La₃Zn₂Ga in P4/mmm by r²SCAN → lattice parameter a 3.740 angstrom, lattice constant c 11.39 angstrom
Y₃ScO₆ in R3̄ by r²SCAN → main Raman peak position 340 cm⁻¹, percentage of the total Raman spectral area in the strongest line 22, scattering efficiency of the most intense Raman band 64 ×10⁻⁹ per cm per sr, Raman scattering efficiency dS/dΩ summed over all modes 290 ×10⁻⁹ per cm per sr, isotropic average of the electronic dielectric tensor 3.86
Cs2SCl4IBr in I4mm by MACE-MPA-0 (machine-learned potential) → heat of formation -1.1 eV atom⁻¹
LiAuF₂ in R3̄m by r2SCAN50 → calculated E_g 5.5 eV
Na₂Cr₂TiTe₆ in C2/m by r2SCAN+rVV10 → average partial charge on sodium by Bader partitioning 0.84 e, average partial charge on chromium by Bader partitioning 1.03 e, average partial charge on titanium by Bader partitioning 1.56 e, average partial charge on tellurium by Bader partitioning -0.89 e
KV₄O₁₀ in Cmcm by RPBE (remark: it relaxed far from the starting structure) → lattice parameter a 3.669 angstrom, b-axis lattice constant 11.479 angstrom, lattice constant c 23.814 angstrom [experiment: a = 3.678, b = 11.612, c = 18.633 Å (diffraction, on the paper's own axes)]
CaPt₆Ga₁₂ in R3̄m by r²SCAN → interband imaginary permittivity ε″ at 3 eV 18, interband imaginary permittivity ε″ at 5 eV 7.6
K2Ga2Sb2O7 in P-3 by r²SCAN → electronic contribution to the dielectric constant from r2SCAN 3.11
NbO₂Cl in Pnma by r2SCAN+rVV10 → V_zz(Nb) -15.0 ×10²¹ V/m², EFG asymmetry parameter η at the Nb site 0.91, Nb NQCC (absolute value) 116 MHz, highest nuclear quadrupole resonance frequency of niobium 18.0 MHz, V_zz(Cl) -11.9 ×10²¹ V/m², EFG asymmetry parameter η at the Cl site 0.46
BiTaO₄ in I4₁/a by r²SCAN → m_e* 1.30 m_0
RbAgZrTeS₂ in P2₁/m by r²SCAN → G 19 GPa, modulus of elasticity 49 GPa
Sc₂Pd₃Au₃ in R32 by r²SCAN → Drude plasma energy ħΩ_p 3.94 eV, RMS Fermi velocity 4.47 ×10⁵ m/s, interconnect figure of merit ρλ 15.7 ×10⁻¹⁶ Ω m², minimum plasma frequency 3.89 eV, plasma frequency along the direction where it is highest 3.96 eV, resistivity–mean free path product along the best axis 15.0 ×10⁻¹⁶ Ω m²
LiNpHfS₄ in Imma by r²SCAN → average volume of lithium atoms by Bader partitioning 4.2 Å3, average volume of neptunium atoms by Bader partitioning 20.6 Å3, average volume of hafnium atoms by Bader partitioning 12.4 Å3, average volume of sulfur atoms by Bader partitioning 32.4 Å3
Tl₂HgSnTe₄ in I4̄2m by HSE06 + SOC → intrinsic carrier density at room temperature 4.9e+15 cm⁻³, intrinsic carrier density at 600 K 5.7e+17 cm⁻³, intrinsic carrier density at 900 K 4.1e+18 cm⁻³
V₄Ge₂CN in P3̄m1 by r²SCAN → spectral reflectance R(λ) at 450 nm 46 %, spectral reflectance R(λ) at 550 nm 51 %, spectral reflectance R(λ) at 633 nm 54 %, spectral reflectance R(λ) at 650 nm 55 %
Ba₂Fe₂O₅ in C2/c by r2SCAN + SOC → magnetic anisotropy ΔE 0.029 meV per magnetic atom